First-principles data

According to HSE06 hybrid DFT, CuMnS2 (I-42d) has a theoretical Eg of 0.00 eV.
According to SCAN+rVV10, PdCuGa₂ (P4/mmm) (on the lattice of PdCuAl2) has a theoretical Eg of 0.00 eV.
At the HSE06 hybrid DFT level, RbNb4Br11 (Pmma) shows a theoretical Eg of 1.10 eV.
Experiment gives Ag3CuS2 (I41/amd) a band gap of 1.05 eV (room-temperature tetragonal, powder, 300 K, diffuse reflectance). According to G0W0@r²SCAN, jalpaite (Ag₃CuS₂) (on the r2SCAN structure) has a theoretical Eg of 0.96 eV.